With r²SCAN, we obtain for Y8NiCu2 in C2/m a magnetization M of 0.00 Bohr magnetons per atom.

With DSH, we obtain for RhTeBr in C2/m a theoretical smallest direct gap of 1.628 eV.

When Zn2SiO4 (I-42d) at ambient pressure is measured, a = 7.007, c = 6.464 Å (diffraction structure refinement). When Zn2SiO4 (willemite, R-3) at ambient pressure is measured, the density is 4 g/cm³. With r²SCAN, we obtain for tetragonal Zn2SiO4 in I-42d (9 GPa) a cell parameter a of 6.861 Å, a unit cell dimension c of 6.357 Å, a D_calc of 4.946 g/cm3, an average nearest-neighbour interatomic distance of 1.710 Å, a shortest bond length from Si to its first coordination sphere of 1.623 Å and a maximum first-shell bond length around silicon of 1.623 Å.

Calculations on powellite (MoCaO4) (+1.6% equibiaxial strain in (100), other strain components zero) with GGA-PBEsol yield a CBM effective mass of 2.54 m_e.